Computed values

According to DD-r2SCANH, SrHfO₃ (strontium hafnium oxide) (Cmcm) (+3% biaxial strain in the (010) plane, other dimensions held) has a calculated direct gap Eg,dir of 6.473 eV. In the lab, SrHfO3 (Pnma) shows a band gap of 6.1 eV (film, spectroscopic ellipsometry).
At the r2SCAN with HSE06's shift level, amorphous In81Ge19 oxide (remark: a learned potential made the glass) shows an index of refraction at 633 nm of 2.074.
At the rev-vdW-DF2 level, W substituting for Mn in G-phase MnAl₁₂ (1 in 4) (remark: doubtful: it includes the strain energy of another functional's geometry) shows a substitution energy of 0.3 eV.
At the r2SCAN level, intermetallic WNi₂Rh₆ (C2/m) shows a shear modulus of 132 GPa, an elastic modulus (E) of 341 GPa, a transverse contraction ratio of 0.29, a ρ of 12.8 g cm⁻³, a B of 270 GPa and a universal elastic anisotropy index of 0.58.
According to HSE06, intermetallic La₂MgAg₄Sn₃ (P4̄m2) has a calculated band-gap energy of 0.0 eV.
At the HSE06 with spin-orbit coupling where it matters, over all directions level, AgZnInTe₃ (silver zinc indium telluride) (I4̄2d) (carriers: electrons) shows a CBM effective mass of 0.10 m_e.
At the r2SCAN+rVV10 with HSE06 band edges level, Yb substituting for W in WMoS₄ (tungsten molybdenum sulfide) (P3̄m1) (in the growth that favours it most) (remark: further charges may be stable) shows an E_form at the VBM (q = 0) of 3.98 eV, an E_form at the VBM (q = -1) of 4.28 eV and an E_form at the VBM (q = -2) of 5.11 eV.
At the r2SCAN level, CsRbNaAs (cesium rubidium sodium arsenide) (P6₃mc) (at 2 GPa) shows a CBM effective mass of 0.19 m_e.